A (0001)-oriented surface of Sr3Nb2O8 [R-3m, rhombohedral] (terminated by Sr over 3 O) was studied in DFT-r2SCAN, where its E_surf equals 1.0 J m⁻².

Within DFT-r2SCAN, Pd2Pt9Sb [P4/mmm, tetragonal] is found to have a NN Pd–Pt separation of 2.76 Å, a minimum Pt–Pt interatomic distance of 2.77 Å and a NN Pt–Sb separation of 2.82 Å.

Within r²SCAN+rVV10, EuZn2Sb2 [P-3m1, trigonal] is found to have a volume dependence of the magnetic moment, ∂ln m/∂ln V of 0.00 and a bulk modulus under hydrostatic loading of 51.6 GPa.

Within PET-OMAD-S (machine-learned potential), D1a WNi4 (biaxial ε∥ = -1.5%, (110) plane) is found to have a volume of 11 Å³/atom. In the lab, unstrained WNi4 (I4/m) shows a volume of 11.67 Å³/atom (diffraction).